Simulation summary

Within r2SCAN and r2SCAN+rVV10, Mg3Ga2Se6 (No. 146) is found to have a largest Pockels coefficient of 2.59 pm/V, a largest n3r of 31.2 pm/V and a largest n3r over the permittivity along the field of 3.88 pm/V. The (100) surface of MnFeGa2 (I4/mmm) was studied in r2SCAN+rVV10, where its work function equals 4.64 eV. Within r2SCAN, NbFeNiRh (Pmmm) is found to have an elastic constant (C44) of 139 GPa, an elastic constant (C55) of 125 GPa and an elastic constant (C66) of 162 GPa. ZrIrPdGa (F-43m) was studied in r2SCAN, where its states at the Fermi level equals 0.50 per eV per atom. Within r2SCAN+U+rVV10, Tl2MnCl3F (No. 71) is found to have a nearest neighbours (Mn–F) of 2.04 Å, a nearest neighbours (Mn–Cl) of 2.55 Å and a nearest neighbours (Tl–Cl) of 3.19 Å. K4PbNp3O12 (Im-3m) was studied in r2SCAN, where its bulk modulus equals 104 GPa. Within r2SCAN+U, Ni2ScGeO6 (P1) is found to have an electron mass (at 6° from c) of 1.5 m_e and an electron mass (at 7° from a) of 11 m_e. Experimentally, GaSb (P63mc) has a band gap of 0.84 eV (nanostructure, monochromated valence EELS onset). Within TPSSh, wurtzite GaSb (No. 186) is found to have a calculated band gap of 0.66 eV. YPt3 (Pm-3m) (on the lattice of YSn3) was studied in rev-vdW-DF2, where its density of states within about 0.2 eV of the Fermi level equals 1.143 states/eV per atom. Zr2WO7 (No. 1) was studied in r2SCAN+rVV10, where its density equals 6.58 g/cm³, its energy above competing phases equals 29 meV/atom and its cohesive energy equals 7.21 eV/atom. Within r2SCAN, YMg4 (I4/m) is found to have an interband ε2 (0.5 eV) of 79, an interband ε2 (0.75 eV) of 91, an interband ε2 (1 eV) of 48, an interband ε2 (1.25 eV) of 36, an interband ε2 (1.5 eV) of 21 and an interband ε2 (2 eV) of 19. Within r2SCAN, Ni3Pd12Zn (No. 123) is found to have an electrons per atom (filled shells, Ni 3d) of 8.7, a band centre from the Fermi level (filled shells, Ni 3d) of -1.97 eV, an electrons per atom (filled shells, Pd 4d) of 9.3, a band centre from the Fermi level (filled shells, Pd 4d) of -2.83 eV, an electrons per atom (filled shells, Zn 3d) of 10 and a band centre from the Fermi level (filled shells, Zn 3d) of -7.03 eV. Within r2SCAN, Zr10Si7 (No. 162) is found to have a permittivity at 633 nm (ε1) of 4.2 and a permittivity at 633 nm (ε2) of 17. Al6Ge5 (11-20) with an Ir (100) overlayer was studied in r2SCAN+rVV10, where its shortest distance across equals 2.45 Å and its interface dipole equals 0.93 eV. Within PBEsol, ordered Mg0.5Cd0.5Se0.5Te0.5 (No. 9) is found to have a hole mass (harmonic mean over directions) of 0.304 m_e, a shear modulus (Hill average) of 13.79 GPa, a Young's modulus (Hill average) of 37.42 GPa, a Poisson's ratio (Hill average) of 0.357, a longitudinal speed of sound in a polycrystal of 3.624 km/s and a transverse speed of sound in a polycrystal of 1.711 km/s. Within r2SCAN, a (001)-oriented BaMgSi surface (No. 129) (terminated by Ba over Si) is found to have an outer atoms move out from slab middle (Ba) of -0.01 Å. A (10-1)-oriented surface of larnite (Ca2SiO4) was studied in band alignment in G0W0 (on r2SCAN's bands) (remark: about 1.2 eV less on a face of like energy), where its surface ionisation energy by G0W0 at the most stable face equals 7.93 eV and its surface electron affinity by G0W0 at the most stable face equals -0.02 eV. amorphous C42N28Si25H5 at 2.903 g/cm³ was studied in r2SCAN+rVV10 (remark: a learned potential made the glass; the alloy has partly unmixed; this method failed its lab check; its conductivities tend to be low), where its Allen-Feldman thermal conductivity (100 K) equals 0.486 W/(m K), its Allen-Feldman thermal conductivity (150 K) equals 0.819 W/(m K), its Allen-Feldman thermal conductivity (200 K) equals 1.09 W/(m K), its Allen-Feldman thermal conductivity (250 K) equals 1.29 W/(m K), its Allen-Feldman thermal conductivity (400 K) equals 1.66 W/(m K) and its Allen-Feldman thermal conductivity (500 K) equals 1.79 W/(m K). Within r2SCAN+rVV10, CsYSe4 (No. 125) (300 K) is found to have a lattice thermal conductivity of 1.7 W/(m K), an isotopically pure lattice thermal conductivity of 1.7 W/(m K), a lattice thermal conductivity in 100 nm grains of 1.2 W/(m K), a lattice thermal diffusivity of 1.2 mm²/s, an isochoric heat capacity of 1.37 MJ/(m³ K) and a heat capacity weighted anharmonic linewidth percent of frequency of 2.6. Within HSE06, Ba2BN2Cl (No. 166) is found to have a calculated least direct gap of 4.02 eV and a calculated band gap with spin-orbit coupling of 3.33 eV. Within r2SCAN with HSE06 band edges, hydrogen at an interstitial site in ordered CaZr0.5Ti0.5SiO5 (No. 2) (remark: further charges may be stable) is found to have a unpaired electrons (charge +1) of 0.00 and a unpaired electrons (charge 0) of 1. BeFeGe2O6 (No. 15) was studied in HSE06, where its sizes of the largest moments within atomic spheres (Fe) equals 3.47 μB. Within r2SCAN, ScMg2Pd2Ga (No. 26) is found to have an interband ε2 (0.5 eV) of 110, an interband ε2 (0.75 eV) of 63, an interband ε2 (1 eV) of 38, an interband ε2 (1.25 eV) of 27, an interband ε2 (1.5 eV) of 24 and an interband ε2 (2 eV) of 17. Within r2SCAN with HSE06 band edges, sulfur at the carbon position in B4C (No. 8) (on the 2a site, fractional coordinates 0.2, 0, 0.99) is found to have a zero phonon line (hole capture at charge +1) of 2.18 eV, a relaxation energy (hole capture at charge +1) of 0.37 eV, a mean phonon energy (hole capture at charge +1) of 75 meV, a lower bound on the Huang Rhys factor (hole capture at charge +1) of 5.0, a classical barrier to nonradiative capture (hole capture at charge +1) of 2.17 eV and an emission peak if radiative (hole capture at charge +1) of 1.80 eV. 4H-SiC (000-1) covered by RhPb was studied in r2SCAN with HSE06 band edges (remark: this method failed its lab check), where its electron barrier equals 1.14 eV and its hole barrier equals 2.00 eV. Within r2SCAN+SOC, holes in YScO2Se (P21/m) is found to have a Seebeck coefficient at 300 K (doping 1e+18 per cm³) of 555 μV/K, a Seebeck coefficient at 300 K (doping 1e+19 per cm³) of 358 μV/K, a Seebeck coefficient at 300 K (doping 1e+20 per cm³) of 175 μV/K and a Seebeck coefficient at 300 K (doping 1e+21 per cm³) of 43 μV/K. Within HISS, a 2D sheet of AsS2 (No. 5) (3L) is found to have an electron effective mass of 0.71 electron masses. Within HSE06, CaPb3Ga4O10 (No. 1) is found to have a calculated band gap of 2.67 eV. PdAg4 (No. 71) was studied in optB86b-vdW (remark: doubtful: it includes the strain energy of another functional's geometry), where its formation energy equals -0.04 eV per atom. Within HSE06, SnMo3Se2Te6 (No. 156) is found to have a calculated band gap of 0.00 eV. Within r2SCAN, Ba4Sr3Ca4 (No. 12) is found to have a log moment slope with log volume of 0.33 and a hydrostatic bulk modulus of 11.3 GPa. C5H4O4 (No. 63) was studied in r2SCAN+rVV10 and r2SCAN, where its strongest infrared line equals 1811 cm-1, its strongest infrared line's intensity equals 1333 km/mol, its total infrared intensity equals 2736 km/mol and its highest polar longitudinal frequency equals 3243 cm-1.